{"compound": "TiK2HF7", "space_group": "P21/m", "system": "conduction-band electrons", "method": "r2SCAN + spin-orbit coupling", "remark": "The electrons are so heavy that they may hop rather than move in bands, which the calculation assumes", "maximum power factor divided by relaxation time at 600 K [×10¹⁰ W/(m K² s)]": 1.3, "maximum power factor divided by relaxation time at 900 K [×10¹⁰ W/(m K² s)]": 1.0}
{"compound": "In3MgBa2", "space_group": "Cm", "system": "-1.5% biaxial strain in the (001) plane", "method": "r2SCAN meta-GGA", "longest center-to-vertex distance in the Ba coordination polyhedron [angstrom]": 4.457, "out-of-plane strain ε_⊥ for the (001) orientation [%]": 0.908}
{"compound": "NbPrO4", "space_group": "C2/c", "system": "at 300 K", "method": "r2SCAN meta-GGA", "intragrain lattice thermal conductivity along a for a grain size of 100 nm [W/m·K]": 3.1, "κ_L ∥ b (within one 100 nm grain) [W/m·K]": 2.4, "c-axis κ_ph within one 100 nm crystallite [W/m·K]": 3.5}
{"compound": "AlPdNiMn", "space_group": "F-43m", "method": "r2SCAN meta-GGA", "remark": "elastically unstable", "ρ_calc [g/cm³]": 7.69}
{"compound": "(311) TaMnBaNaO6 surface", "space_group": "F-43m", "method": "r2SCAN meta-GGA", "remark": "perhaps lowered by a distortion", "specific surface energy [J/m2]": 1.5}
{"compound": "RhTiSr", "space_group": "P4/nmm", "method": "r2SCAN meta-GGA", "net magnetization [Bohr magnetons per atom]": 0.0}
{"compound": "Al-terminated aluminium diboride-type AlB2(10−14) covered by CoAl(110)", "method": "r2SCAN+rVV10", "interface separation energy [J/m2]": 3.10, "effective work of adhesion min(W_sep, 2γ_metal) [J/m2]": 3.10, "Young's contact angle [degrees]": 81, "metal–substrate distance [angstrom]": 1.73}
{"compound": "BiAgCs2Br6", "space_group": "Fm-3m", "expt.": "Young's modulus 22.6 GPa, C11 44.5 GPa (by inelastic x-ray scattering, on a single crystal), C12 17.6 GPa (by inelastic x-ray scattering, on a single crystal)", "method": "r2SCAN+D3", "isotropic modulus of rigidity [GPa]": 10.5, "Young's modulus (isotropic average) [GPa]": 27.8, "orientation-averaged Poisson's ratio": 0.325, "C11 [GPa]": 46.1, "C12 [GPa]": 16.7, "C13 [GPa]": 16.7}
{"compound": "Sb2TeO6", "space_group": "Ccce", "method": "HSE06+BSE", "binding energy E_bind of the lowest momentum-direct exciton [eV]": 0.324}
{"compound": "Au3Rh2Ba8", "space_group": "C2/m", "system": "neutral barium monovacancy (VBa), site 4i at 0.37 0 0.28, Ba-rich", "method": "r2SCAN meta-GGA", "formation energy without structural relaxation [eV]": 2.04}
{"compound": "Sr2N", "space_group": "R-3m", "method": "vdW-DF-cx", "ionisation energy of a free-standing layer [eV]": 3.48, "vacuum level difference across the freestanding monolayer [eV]": 0.00, "calculated band gap increase from bulk to freestanding monolayer [eV]": 0.00, "total magnetic moment per area of an isolated single layer [μB per nm²]": 0, "layer exfoliation energy [meV/Å^2]": 60.5}
{"compound": "NiPd3Fe2", "system": "(100) thin film, about 12 Å thick ({112} on the underlying tetragonal axes), with Mn for the outermost Fe", "method": "HSE06 hybrid DFT", "net magnetization [Bohr magnetons per atom]": 1.6}
{"compound": "Pt2MgSc3", "space_group": "P-3m1", "method": "r2SCAN meta-GGA", "ΔH_f [eV/atom]": -1.0}
{"compound": "TiDyO3Cl", "space_group": "C2/m", "system": "conduction-band electrons", "method": "r2SCAN + spin-orbit coupling", "remark": "The electrons are so heavy that they may hop rather than move in bands, which the calculation assumes", "S at carrier concentration 1e+18 cm⁻³ and T = 300 K [μV K⁻¹]": -731, "S at carrier concentration 1e+19 cm⁻³ and T = 300 K [μV K⁻¹]": -532, "S at carrier concentration 1e+20 cm⁻³ and T = 300 K [μV K⁻¹]": -334, "S at carrier concentration 1e+21 cm⁻³ and T = 300 K [μV K⁻¹]": -136}
{"compound": "CsKPdSi2", "space_group": "P-6m2", "method": "r2SCAN meta-GGA", "compression modulus [GPa]": 20}
{"compound": "Ni2SmP2", "space_group": "Fmmm", "method": "HSE03", "calculated band-gap energy [eV]": 0.0}
{"compound": "Al4Rh2LaSr", "space_group": "Amm2", "method": "r2SCAN meta-GGA", "compression modulus [GPa]": 70}
{"compound": "SnZn2SiAs4", "space_group": "I-4", "system": "zinc-on-tin antisite defect (ZnSn)", "method": "r2SCAN with HSE06 band edges", "remark": "further charges may be stable", "(-/0) defect level above the top of the valence band [eV]": 0.02, "(-/0) defect level below the bottom of the conduction band [eV]": 1.34, "(2-/-) defect level above the top of the valence band [eV]": 0.10, "(2-/-) defect level below the bottom of the conduction band [eV]": 1.27}
{"compound": "R-3m LiPb(11-20) on Fd-3m La2Zr2O7(110)", "method": "r2SCAN+rVV10", "remark": "this method failed a lab check: work of separation", "work of separation per unit area [J/m2]": 0.58}
{"compound": "Mn8TaZr3", "space_group": "R3m", "system": "no spin", "method": "r2SCAN meta-GGA", "remark": "doubtful: it includes the strain energy of another functional's geometry", "total energy relative to the ferromagnetically initialized calculation [meV per Mn atom]": 172.8}
{"compound": "glassy Na0.2222Si0.2222O0.5556", "system": "iron at the silicon position (FeSi), mean over sites", "method": "HSE06 hybrid DFT", "remark": "this method missed its lab check; a learned potential made the glass; HSE06 spreads holes too much in silica; often inside a band", "vertical trap level above the valence band edge for q = -1 → -2 [eV]": 6.01, "vertical defect level below E_c, charge state -1 to -2 [eV]": -0.81}
{"compound": "Sc4S3", "space_group": "Cmmm", "method": "r2SCAN meta-GGA", "median phonon energy weighted by contribution to the resistivity at 77 K [meV]": 19}
{"compound": "CdNpO8Te2", "space_group": "C2/m", "method": "r2SCAN+rVV10", "cell volume per atom [Å3/atom]": 15}
{"compound": "MoB2O6", "space_group": "Ibam", "method": "r2SCAN meta-GGA", "cell volume per atom [Å3/atom]": 11}
{"compound": "UPb2Rb3Se6", "space_group": "C2/m", "method": "r2SCAN+rVV10", "calculated direct gap E_g^dir [eV]": 1.31, "calculated fundamental gap including spin–orbit effects [eV]": 1.16}
{"compound": "TiCu4S4", "space_group": "I-42m", "method": "r2SCAN + spin-orbit coupling", "intrinsic electron or hole concentration at 900 K [per cm³]": 5.2e+16}
{"compound": "C16H16CuO4", "space_group": "P-1", "method": "r2SCAN+rVV10", "nearest-neighbour bond length d(H–C) [angstrom]": 1.08, "nearest-neighbour bond length d(C–O) [angstrom]": 1.27, "distance between nearest carbon atoms [angstrom]": 1.39, "nearest-neighbour bond length d(Cu–O) [angstrom]": 1.89}
{"compound": "Cs2Li2TiO4", "space_group": "P-1", "system": "holes", "method": "HSE06 + spin-orbit coupling", "remark": "The holes are so heavy that they may hop rather than move in bands, which the calculation assumes", "S at carrier concentration 1e+18 cm⁻³ and T = 600 K [μV K⁻¹]": 774, "S at carrier concentration 1e+19 cm⁻³ and T = 600 K [μV K⁻¹]": 576, "S at carrier concentration 1e+20 cm⁻³ and T = 600 K [μV K⁻¹]": 378, "S at carrier concentration 1e+21 cm⁻³ and T = 600 K [μV K⁻¹]": 180}
{"compound": "La5CaP6", "space_group": "C2/m", "method": "r2SCAN+rVV10", "R at λ = 450 nm [%]": 27, "R at λ = 550 nm [%]": 27, "R at λ = 633 nm [%]": 28, "R at λ = 650 nm [%]": 28}
{"compound": "Ni4CaB", "space_group": "P6/mmm", "method": "r2SCAN meta-GGA", "G-modulus [GPa]": 66, "tensile modulus [GPa]": 174}
{"compound": "TlMnScTe3", "space_group": "Cmcm", "method": "r2SCAN+rVV10", "VB1–VB2 splitting in the spin channel of the VBM [eV]": 0.05}
{"compound": "PtAg3", "space_group": "P63/mmc", "system": "started as Cmcm", "method": "r2SCAN meta-GGA", "ΔH_f [eV/atom]": 0.1}